Simulation summary

Q: What does MACE-MPA-0 (machine-learned potential) give for Nb<sub>4</sub>VN<sub>5</sub> (space group Amm2, #38)?
A: The average volume per atom is 10.6 Å^3/atom.

Task: estimate the DFT-HSE06 result for anti-Ruddlesden–Popper Ca<sub>4</sub>Bi<sub>2</sub>O.
Answer: average volume per atom 26.5 Å^3/atom

Q: What does SevenNet-l3i5 (machine-learned potential) give for AuInSn (space group P4mm, #99) (at 4 gigapascals)?
A: The average volume per atom is 22.6 Å^3/atom.

Q: What does DFT-HSE06 give for EuAgSeF (space group P4/nmm, #129)?
A: The average volume per atom is 20.3 Å^3/atom.
Experiment gives it a volume of 19.89 Å³/atom (293 K, diffraction).